Calculated properties

According to r²SCAN, lutetium platinum boride (Lu₂Pt₆B) (Fm-3m, no. 225) has a ρ_calc of 17.78 g/cm3, an E_coh of 6.50 eV atom⁻¹ and a D(EF) of 0.84 per eV per atom.

At the r²SCAN level, ruthenium germanide (RuGe₂) (I4/mmm, no. 139) shows a volume of 15 Å3/atom.

At the r²SCAN level, the Th-Mg-Cd compound ThMgCd₂ (Fm-3m, no. 225) shows a ρ_calc of 8.02 g/cm3, an energy relative to competing phases of 19 meV per atom, an E_coh of 2.60 eV atom⁻¹ and a D(EF) of 0.36 per eV per atom.

According to GGA-PBEsol, w-aluminium nitride (+2% biaxial strain in the (0001) plane) has a mh* (harmonic average over directions) of 0.636 m_0, a Hill shear modulus of 116.5 GPa, a Young's modulus (Voigt–Reuss–Hill average) of 286.9 GPa, an elastic constant C11 of 346.6 GPa and an elastic constant C12 of 108.8 GPa. In the lab, unstrained AlN (P63mc) shows a shear modulus of 131 GPa (ceramic, average over several tests, plate impact tests) and a Young's modulus of 320 GPa (295 K, ultrasonic pulse-echo overlap). In the lab, unstrained AlN (wurtzite, P63mc) shows a C11 of 411 GPa (single crystal, Brillouin scattering) and a C12 of 149 GPa (298 K).

According to r²SCAN+rVV10, potassium beryllium fluoride (K₃BeF₅) (I4/mcm, no. 140) has a ρ_calc of 2.80 g/cm3, an energy relative to competing phases of -6 meV per atom and an E_coh of 4.51 eV atom⁻¹.

According to DD-r²SCANH, Be4OF6 (C2) has a DD-r2SCANH minimum direct gap minus fundamental gap of 0.00 eV.

At the GGA-PBEsol level, B₂AlP₂Sb (P3m1, no. 156) shows a ρ_calc of 3.864 g/cm3, a mean nearest-neighbor separation of 2.120 Å, a unit-cell edge length a of 3.587 Å, a c-axis length of 8.959 Å and an average of the 4 shortest interatomic distances from the B site of 2.170 Å.

According to HSE, cesium rubidium selenide (CsRbSe) (P4/nmm, no. 129) has a calculated smallest direct band-gap energy Eg,dir of 2.73 eV.

According to PET-OMat-S (machine-learned potential), AlGaBAs₃ (P3m1, no. 156) (+1% biaxial strain in the (11-20) plane) has a κl,avg (300 K) of 17.95 W m⁻¹ K⁻¹, a κL perpendicular to c at 300 K of 18.98 W m⁻¹ K⁻¹, a κL along the c axis at 300 K of 15.89 W m⁻¹ K⁻¹ and an average lattice thermal conductivity of the isotopically pure crystal at 300 K of 18.19 W m⁻¹ K⁻¹.

According to r²SCAN+rVV10, MoCl₄ (molybdenum(IV) chloride) (Immm, no. 71) has a largest site-resolved magnetic moment of 0.63 μB, a magnetic polarization J of 0.10 T, an absolute spin polarisation at the Fermi level of 100 % and an E(lowest non-FM order) − E(FM) of 2 meV per magnetic atom.

At the GGA-PBE level, zinc-blende GaSb (F-43m) (-1% uniaxial strain along [001]) shows a volume of 30 Å3/atom.

According to MACE-MPA-0 (machine-learned potential), the Ni-Ag-Cu compound NiAgCu₂ (I4/mmm, no. 139) has a min. optical phonon freq. at Γ (imag. as negative) of 123.6 cm⁻¹.